Simulation summary

- Ca2LaRhPt2Pb3 (space group Amm2, no. 38): r2SCAN maximum ρλ over the transport axes 26.1 ×10⁻¹⁶ Ω m²
- AgTiF6 (space group C2/m, no. 12): r²SCAN+rVV10 electron DOS effective mass 31 m_e, effective DOS Nc (T = 300 K) 4.2e+21 cm^-3, energy separation to the next conduction band of the same spin 2.61 eV, hole effective mass mp* 10 m_e, density of states effective mass of holes 11 m_e, NV (300 K) 8.8e+20 cm^-3
- K3Ba2WO6 (space group P-1, no. 2): r²SCAN+U E above hull 77 meV/atom, mass density 5.18 g/cm^3
- (NH4)3KCu2Cl8·4H2O (space group P-4): r²SCAN+rVV10 nearest-neighbour bond length d(O–H) 0.98 angstrom, nearest-neighbour bond length d(N–H) 1.03 angstrom, nearest-neighbour bond length d(Cu–O) 1.94 angstrom, nearest-neighbour bond length d(H–Cl) 2.11 angstrom, nearest-neighbour bond length d(Cu–Cl) 2.27 angstrom, nearest-neighbour bond length d(K–Cl) 3.27 angstrom
- Cs2Sn(IO3)6 (space group R-3): r2SCAN EFG Vzz (Cs) 3.93 ×10²¹ V/m², asymmetry parameter η of the Cs EFG tensor 0.00, abs(CQ) for Cs 0.326 MHz, highest NQR transition frequency for Cs 0.070 MHz, EFG Vzz (Sn) -0.92 ×10²¹ V/m², asymmetry parameter η of the Sn EFG tensor 0.00
- orthorhombic Pd3S(001) on TiSi2(010) [Fddd], fit 3: r²SCAN+rVV10 work of interfacial separation 3.47 J/m2, minimum atom–atom distance between film and substrate 2.32 angstrom, ΔΦ (film relative to the substrate) 0.620 eV
- Eu(TeO3)Cl (space group Pnma, no. 62): r2SCAN 5p-projected electron count per Te site in the occupied bands 1.9, occupied Te 5p band center relative to the valence band maximum -3.84 eV, 3p-projected electron count per Cl site in the occupied bands 5.5, occupied Cl 3p band center relative to the valence band maximum -1.48 eV, 2p-projected electron count per O site in the occupied bands 4.9, occupied O 2p band center relative to the valence band maximum -2.22 eV
- RbEu(SO4)2 (space group C2/c, no. 15), T/K = 300: r2SCAN heat-carrier mean free path (median) 11 nm, median group velocity vg of the heat carriers 1.9 km/s, median phonon lifetime (heat-carrying modes) 5.7 ps
- zincblende manganese(II) telluride, (110) surface: r2SCAN E_vac − E_VBM 5.8 eV [lab value: MnTe (P63mc): surface ionisation energy = 5 eV (film, UPS work function plus XPS valence-band maximum)]
- RhNi3 (space group Pm-3m): PET-OMat-S (machine-learned potential) volume per atom 12 Å^3/atom
- BaRh2O6 (space group P-31m): HSE06 calculated energy gap 1.4 eV
- WOTe7Br5 (space group Pcca, no. 54): r²SCAN+rVV10 magnetic moment per atom 0.0 μ_B/atom
- Ag(111) bonded to LaAlO3(11−20) (rhombohedral perovskite structure): r²SCAN+rVV10 (remark: this method failed a lab check: a work of adhesion's change between two substrates) work of separation (WoS) 0.77 J/m2, effective work of adhesion min(W_sep, 2γ_metal) 0.77 J/m2, Young contact angle θY 112 °
- Sr2CrN3 (space group P-1, no. 2), carbon replacing nitrogen, crystallographic site 2i, (x, y, z) = (0.31, 0.92, 0.49): r²SCAN with HSE06 band edges 300 K emission peak width (FWHM) for capture of a VBM hole by the -1 charge state 0.40 eV
- Cu3Ta4O12 (space group R3c, no. 161): r2SCAN mass density 8.45 g/cm^3, energy relative to competing phases 72 meV/atom, cohesive energy of the solid 6.45 eV atom⁻¹, electronic density of states at the Fermi level N(EF) 0.27 per eV per atom
- SrPd (space group Cmcm, no. 63): r2SCAN phonon cutoff energy 19 meV